Computed values

## TeO2 (P2_1/c, #14)
r2SCAN results
total magnetic moment per atom: 0.00 μB/atom

## Sn2TaS2 (R-3m)
vdW-DF-cx results
formation energy: -0.70 eV atom⁻¹

## Nb4CoAl (P4/mcc, #124)
r2SCAN results
total magnetic moment per atom: 0.00 μB/atom

## NbRhSi (Pnma, #62)
r2SCAN results
solar absorptance αs (flat surface): 43 %
localised surface plasmon Q factor (−ε1/ε2) for 633 nm light: 0.00
spectral reflectance at 633 nm: 58 %
luminous transmittance in daylight (10 nm film): 18 %
difference in %R between polarizations (λ = 633 nm): 1 points
⟨ε2^inter⟩ (λ = 800–2500 nm): 38.6

## BiSbTe3 (P1, #1), neutral Bi vacancy (V_Bi) (site 1 of 3), 30-atom simulation cell, with respect to the elemental phases
PET-MAD-S 1.6+D3(BJ) (machine-learned potential) results
formation enthalpy: 1.82 eV

## GaO (P6_3/mmc, #194)
r²SCAN+rVV10 results
theoretical density: 5.62 g/cc
energy above the lowest-energy combination of other phases: 143 meV/atom
cohesive energy (E_coh): 4.59 eV atom⁻¹

## LaBiOS2 (P21/m)
rev-vdW-DF2 results
formation energy: -1.87 eV atom⁻¹

## TiWC (P3m1, #156)
PBEsol results
mean density of states in a window of roughly ±0.2 eV centred on EF: 0.344 states/eV per atom
mean Fermi velocity ⟨vF⟩: 2.195 10⁵ m/s
Hill shear modulus: 125.8 GPa
VRH Young's modulus: 324.4 GPa
stiffness matrix element C11: 476.1 GPa
stiffness matrix element C12: 170.6 GPa

## ceria (CeO2) (Fm-3m), -1% biaxial strain in the (001) plane
PBEsol results
strain energy per atom: 3.674 meV/atom
average in-plane stress (tensile positive): -4.114 GPa

## Li2AuAs (P3121)
r2SCAN results
formation energy: -0.63 eV atom⁻¹

## KBi2 (Fd-3m, #227)
r2SCAN results
remark: doubtful: the k-mesh, or the interpolation on it, may be too coarse
mean density of states in a window of roughly ±0.4 eV centred on EF: 0.267 states/eV per atom

## NdBi2O4Br (P4/mmm, #123)
r2SCAN results
V/N: 18.2 Å3/atom
experimental value: volume 17.78 Å³/atom (diffraction)

## zinc-blende ZnS (F-43m, #216), (001) biaxial strain, ε = +1.2%
PBEsol results
bulk modulus B0: 77 GPa
experimental value: unstrained ZnS (zincblende, F-43m): bulk modulus 76.37 GPa

## Al3In (I4/mmm)
PBEsol results
V/N: 18.6 Å3/atom

## TiSnO4 (P2/c, #13)
PBEsol results
formation energy: -2.41 eV atom⁻¹

## CsRh3S6 (P-31m, #162)
r2SCAN results
theoretical density: 3.98 g/cc
energy above the lowest-energy combination of other phases: 59 meV/atom
cohesive energy (E_coh): 4.13 eV atom⁻¹
density of states at the Fermi level: 0.88 per eV per atom

## ScMgAg (P-62m)
PBE results
theoretical density: 4.65 g/cc
cohesive energy (E_coh): 2.92 eV atom⁻¹
density of states at the Fermi level: 0.95 per eV per atom

## Ta2O5 (Cmmm, #65), (010) surface plane, 13.1 Å thick
MACE-MPA-0 (machine-learned potential) results
specific surface energy: 0.69 J/m2

## RbTi2F7 (P4/mmm, #123)
r²SCAN+U results
theoretical density: 3.18 g/cc
energy above the lowest-energy combination of other phases: 23 meV/atom

## RhO2H (Pnnm, #58)
r2SCAN results
theoretical density: 6.16 g/cc
cohesive energy (E_coh): 4.33 eV atom⁻¹

## TiRhAs (Pnma)
r2SCAN results
V/N: 14.9 Å3/atom
experimental value: volume 14.88 Å³/atom (diffraction)

## W2MoS4Se2 (Cm, #8), free-standing 2D crystal, thickness 1 layer
HSE06@PBE results
calculated bandgap energy: 2.17 eV

## Ni9O10 (P-1, #2)
r²SCAN+U results
theoretical density: 6.39 g/cc
density of states at the Fermi level: 0.11 per eV per atom

## D022 TiAl3 (I4/mmm, #139), P = 3 GPa
LDA results
V/N: 14.6 Å3/atom

## Zr14OsSb (R-3m, #166)
r2SCAN results
theoretical density: 7.40 g/cc
cohesive energy (E_coh): 5.73 eV atom⁻¹
density of states at the Fermi level: 1.026 per eV per atom

## LuNi2In (Fm-3m, #225)
r2SCAN results
V/N: 16.1 Å3/atom

## Li2TaNbO6 (R3, #146), neutral Li-on-Nb antisite defect (Li_Nb), supercell of 40 atoms
PBEsol results
average outward breathing displacement of the defect's nearest neighbours: 0.085 Å
maximum atomic displacement in the host lattice: 0.245 Å

## SrMg2Pt (Cmcm, #63)
PBEsol results
λ × mean-squared phonon energy: 84 meV²
Allen–Dynes logarithmic average frequency: 11.4 meV

## LiCa3Al8 (P-4m2, #115)
r²SCAN, for the best-conducting or the mean polarisation results
lowest plasmon energy ħω_p (highest-conductivity or averaged polarization): 13.35 eV

## CaF2-type NiSi2, P = 6 GPa
PBEsol results
min. optical phonon freq. at Γ (imag. as negative): 332.3 cm-1
electron-phonon interaction constant lambda: 0.267
mean free path of electrons at 300 K: 13.88 nm

## Ca3Ag4Pb2 (P-6m2, #187)
r2SCAN results
theoretical density: 7.16 g/cc
energy above the lowest-energy combination of other phases: 30 meV/atom
cohesive energy (E_coh): 2.98 eV atom⁻¹
density of states at the Fermi level: 0.25 per eV per atom

## CoPt2Se4 (C2/m, #12), double counting: fixed, kelvin: 600
PBEsol+DMFT at 600 K with a fixed double counting results
smaller of the magnetic-ion shares of the valence and conduction band edge states in DMFT, taken as 0 when no gap exists or a wide band sets it: 0.0 %